Calculated properties

Q: What does r²SCAN+rVV10 give for monoclinic Y3ScO12H12 [#6]?
A: The volume is 8.2 Å³/atom.

Q: What does LDA give for tetragonal SnCa2GeP4 [#82]?
A: The volume is 23.4 Å³/atom.

Q: What does GGA-PBEsol give for monoclinic LaYTa2O8 (lanthanum yttrium tantalum oxide) [#5] ((001) plane strained biaxially by +2%)?
A: The volume is 13.1 Å³/atom.

Q: What does r²SCAN+SOC give for tetragonal CdPdAu6 intermetallic [#139] (under 2 GPa pressure)?
A: The volume is 17.0 Å³/atom.

Task: estimate the GGA-PBEsol result for tetragonal Ga8As7Sb [#121].
Answer: volume 23.4 Å³/atom

Q: What does r²SCAN give for Li3LuSb2 [P-3m1]?
A: The volume is 20.6 Å³/atom.

Task: estimate the PET-OMat-S (machine-learned potential) result for monoclinic NbFe2Au8 intermetallic [#12].
Answer: volume 17.0 Å³/atom

As measured, ZrNi (Cmcm) has a volume of 16.65 Å³/atom (diffraction).
Task: estimate the r²SCAN result for orthorhombic ZrNi intermetallic [#51].
Answer: volume 16.4 Å³/atom